First-principles data

| crystal | symmetry | system | experiment | functional | volume [Å³/atom] |
|---|---|---|---|---|---|
| MoO3 | P6322 | - | MoO3 (Pnma): volume = 12.69 Å³/atom (diffraction) | LDA | 11.5 |
| NaTlNbCl6 | P-31c | - | - | r²SCAN+rVV10 | 29.0 |
| Mg5TiIr6 | Immm | - | - | PET-OMAD-S (machine-learned potential) | 14.5 |
| MgCu8In3 | R3m | - | - | r2SCAN | 14.4 |
| Y2PaMoO8 | Cmmm | - | - | r2SCAN | 14.1 |
| RbPuBrCl3 | C2/m | - | - | r²SCAN+U | 32.0 |
| Au7Ag5 | C2/m | - | - | PET-OMAD-S (machine-learned potential) | 16.8 |
| Nb6NiGa | Pm-3 | - | - | r2SCAN | 16.8 |
| CsNbO3 | R3m | - | CsNbO3 (P21/c): volume = 18.67 Å³/atom (diffraction) | r²SCAN+D3(BJ)-ATM | 15.2 |
| Si | P-62m | - | Si (Fd-3m): volume = 20.02 Å³/atom (diffraction) | PBEsol | 14.1 |
| Ti3Al7 | C2/m | ε_biax = -3.6% in the (001) plane | - | PET-OMAD-S (machine-learned potential) | 14.7 |
| Ti2MnIn | P4/mmm | pressure: 8 GPa | - | PBEsol | 14.8 |
| PaN | Fm-3m | - | - | r2SCAN | 15.1 |
| CaCu2Se2 | P-3m1 | - | - | GAM | 21.6 |
| TaTiN2 | P321 | - | - | SG4 | 10.7 |
| Ti4NiBi2 | I4/mcm | - | - | r2SCAN | 19.4 |
| BaGa2Po4 | I422 | - | - | PET-MAD-S 1.6 (machine-learned potential) | 38.0 |
| Sr5CaSn2O2 | I4/mmm | - | - | LDA | 24.6 |
| SrCuScSe2S | Cmcm | - | - | r2SCAN | 21.6 |
| Mn4NiC2As | P-6m2 | - | - | PET-OMat-S (machine-learned potential) | 11.0 |
| BaRe4Si4 | I4/m | - | - | r2SCAN | 18.0 |
| YZr2N3 | P-3m1 | - | - | r2SCAN | 12.8 |
| Bi2NiS5 | P-1 | - | - | r²SCAN+rVV10 | 22.8 |
| Sr3AlO4F | I4/mcm | - | - | r2SCAN | 14.1 |